## hilgardite-type Ca2B5O9Br
r2SCAN + SOC results
spin-orbit-induced spin splitting in the valence band: 0.00 meV
conduction-band spin splitting: 0.00 meV

## Na3In3TeS8 (R-3m, No. 166)
DFT (r2SCAN) results
electron density-of-states effective mass: 0.76 m₀
effective density of states for electrons at T = 300 K: 1.7e+19 cm⁻³
ΔE to next CB: 0.00 eV
effective hole mass: 1.3 m₀
hole DOS effective mass: 4.9 m₀
effective density of states in the valence band at 300 K: 2.7e+20 cm⁻³

## In2SnGeTe4 (P2/m, No. 10)
hybrid DFT (HSE06) results
computed energy band gap: 0.00 eV

## kesterite Cu2ZnSiS4
DFT-PBEsol results
mean atomic volume: 17.5 Å³/atom
experimental value: Cu2ZnSiS4 (Pmn21): volume 18.26 Å³/atom (296 K, diffraction)

## γ-Sn3N4
G₀W₀@r2SCAN (with r2SCAN's spin-orbit coupling added) results
computed minimum direct band gap (G0W0+SOC): 1.58 eV
computed difference between the direct and fundamental band gaps (G0W0+SOC): 0.00 eV

## Y7Ir2Bi2 (Imm2)
DFT (r2SCAN) results
N_4d(EF) of Y in states/(eV·Y atom): 0.51
N_5d(EF) of Ir in states/(eV·Ir atom): 0.15
N_6s(EF) of Bi in states/(eV·Bi atom): 0.009
N_6p(EF) of Bi in states/(eV·Bi atom): 0.25

## InP, silicon at an interstitial site, growth conditions most conducive to defect formation
r2SCAN+rVV10 with HSE06 band edges results
defect formation energy with EF halfway between the VBM and CBM: 2.91 eV

## BaPt3 (R-3m, No. 166)
DFT (r2SCAN) results
formation energy: -0.72 eV/atom

## ThPt2B2C (I4/mmm)
DFT (r2SCAN) results
occupation n_2p per B atom: 2.4
band center ε_2p − EF of occupied B states: -5.57 eV
occupation n_2p per C atom: 3.3
band center ε_2p − EF of occupied C states: -4.87 eV

## Ca2BiSb (R3m, No. 160)
r2SCAN+rVV10 results
plasma frequency: 0.56 eV
square root of the mean-square Fermi velocity: 2.08 ×10⁵ m/s
figure of merit ρ0λ: 363 ×10⁻¹⁶ Ω m²
minimum plasma energy ħω_p: 0.45 eV
maximum plasma frequency: 0.73 eV
product of resistivity and electron mean free path along the most favourable axis: 227 ×10⁻¹⁶ Ω m²

## Bi4SnTe7 (P-3m1)
r2SCAN+rVV10 results
average atomic basin volume of bismuth from Bader analysis: 27.4 Å3
average atomic basin volume of tin from Bader analysis: 25.3 Å3
average atomic basin volume of tellurium from Bader analysis: 39.8 Å3

## MgSc3Pd2 (P4/mmm, No. 123)
hybrid DFT (HSE06) results
C33: 92.87 GPa
C44: 47.42 GPa
Poisson's ratio (Hill): 0.273
longitudinal sound velocity vl (polycrystalline): 5.091 km/s
polycrystalline shear wave velocity: 2.844 km/s
Debye characteristic temperature from elastic data: 349.3 K